| Crystal | Symmetry | Case | expt. | Functional | Remark | Result |
|---|---|---|---|---|---|---|
| Ti2Te3 | P21/m | (100) surface, ending in Te over Ti | - | r2SCAN+rVV10 | - | surface energy per unit area 0.70 J/m2 |
| tetragonal perovskite BaTiO3 | - | - | electronic permittivity 5.3 (tetragonal perovskite, single crystal, ellipsometry), refractive index 2.4 (average index), size of the birefringence 0.073 (tetragonal, single crystal, 293 K, average of four crystals, optically negative) | r2SCAN | - | min. optical phonon freq. at Γ (imag. as negative) -127.7 cm⁻¹; relative permittivity εr (electronic contribution, averaged over directions) 5.460; directionally averaged long-wavelength refractive index 2.337; optical birefringence (extraordinary minus ordinary) -0.151 |
| Bi3InS6 | R3m | - | - | r2SCAN and r2SCAN+rVV10 | - | highest linear electro-optical (Pockels) coefficient 1.70 pm/V; largest EO figure of merit n³r 45.4 pm/V; maximum electro-optic figure of merit n³r/ε (ε along the field) 3.54 pm/V |
| CdZnTe2 | P3m1 | electron transport | - | HSE06 + spin-orbit coupling | - | Seebeck coefficient α for a doping density of 1e+18/cm³ at 900 K -368 uV/K; Seebeck coefficient α for a doping density of 1e+19/cm³ at 900 K -185 uV/K; Seebeck coefficient α for a doping density of 1e+20/cm³ at 900 K -72 uV/K |
| Zn8Se7S (1 1 0) surface | F-43m | Zn4Se4-terminated, with Zn4Se3S beneath, from the bulk band edges | - | r2SCAN | - | surface electron affinity (EA) 4.08 eV |
| Y4Fe2InGe4 | C2/m | - | - | r2SCAN | - | magnetization 0.26 T; Fermi-level spin polarization -26 % |
| CrAl3 | P63/mmc | - | - | PBEsol | - | average DOS within approximately ±0.2 eV of the Fermi level 0.500 states/eV per atom; spin polarisation in the vicinity of the Fermi level 2.18 %; maximum site-projected spin moment 2.246 Bohr magnetons; spin-orbit-induced magnetic anisotropy energy (positive for an easy axis) -0.003 meV/atom; MCA energy density (+ easy axis, − easy plane) -0.039 MJ/m³; orbital moment m_orb of the most strongly magnetic element -0.011 Bohr magnetons |
| cubic LaRh2(100) on top of orthorhombic Sb2S3(100) | - | - | - | r2SCAN+rVV10 with HSE06 band edges | this method failed a lab check: a barrier's change between two metals on one substrate | ΦBn 0.46 eV; ΦBp 1.32 eV |
| cubic GaSb | - | - | bulk modulus 56 GPa (polycrystal, 298 K) | r2SCAN+D4 | - | bulk modulus B0 56 GPa |
| PaFe2B6 | Immm | - | - | r2SCAN | - | mean ε2 over 800–2500 nm (interband only, no Drude term) 33 |
| ScNiCu2 | I-4m2 | - | - | r2SCAN | - | L* 79; CIELAB a* (+ red, − green) 2; b* value 1; colour coordinate C* (CIELAB) 2 |
| VMo6 | R-3m | - | - | r2SCAN | - | mean ε2 over 800–2500 nm (interband only, no Drude term) 29 |